First-principles data

* calcite CaCO3 (R-3c): r²SCAN+rVV10 V/N 12.2 Å³ per atom [experimental value: volume 12.24 Å³/atom (diffraction)]
* LuAuSn intermetallic (F-43m, cubic): DFT (LDA) V/N 22.8 Å³ per atom [experimental value: volume 23.58 Å³/atom (diffraction)]
* CuSi6P3 (Imm2): DFT-r2SCAN V/N 18.8 Å³ per atom
* Zn2MnBa2As2O2 (I4/mmm, tetragonal): DFT-r2SCAN V/N 19.3 Å³ per atom
* Mg2PoI2 (R-3m, rhombohedral): HSE06+D3 V/N 30.2 Å³ per atom
* AlB2-type ZrB2 (P6/mmm), -1.6% biaxial strain in the (11-20) plane: PET-OMat-S (machine-learned potential) V/N 10.0 Å³ per atom [experimental value: unstrained ZrB2 (P6/mmm): volume 10.18 Å³/atom (diffraction)]
* NbBaO2N (Ima2, orthorhombic): DFT-HSE06 V/N 13.8 Å³ per atom
* MoO5Se (Cc, monoclinic): r²SCAN+U V/N 15.9 Å³ per atom